GGA-PBEsol run on TiNiSi in No. 189 finished: volume = 12.8 Å3/atom; vs measured: TiNiSi (Pnma): volume = 13.19 Å³/atom (diffraction)
GGA-PBEsol run on WCoB in Pnma finished: volume = 10.0 Å3/atom; vs measured: volume = 10.20 Å³/atom (diffraction)
r2SCAN+rVV10 run on HgSb₂ in No. 164 finished: volume = 28.6 Å3/atom
rev-vdW-DF2 run on Zr₂TiTaS₈ in No. 164 finished: volume = 20.6 Å3/atom
PET-MAD-S 1.6 (machine-learned potential) run on MgAu₄In₂ in No. 139 finished: volume = 20.5 Å3/atom
PET-MAD-S 1.6 (machine-learned potential) run on Ti₅Mo in No. 123 finished: volume = 17.1 Å3/atom
PET-OMat-S (machine-learned potential) run on YSc₃Sb₃Te in No. 71, Immm ordered phase, 42% dissimilar pairs finished: volume = 26.6 Å3/atom
PET-MAD-S 1.6 (machine-learned potential) run on SnGe₃Te₄ in No. 160 finished: volume = 29.7 Å3/atom
vdW-DF2 run on SrLaPSe in R3m, +0.8% biaxial strain in the (0001) plane finished: volume = 31.8 Å3/atom
r2SCAN+U run on MnP₄O₁₁ in No. 14 finished: volume = 13.9 Å3/atom; vs measured: volume = 13.73 Å³/atom (diffraction)
MACE-MPA-0 (machine-learned potential) run on YGe₂ in No. 70 finished: volume = 21.9 Å3/atom
r²SCAN run on Sr₂Au₆Si₃ in No. 189 finished: volume = 20.8 Å3/atom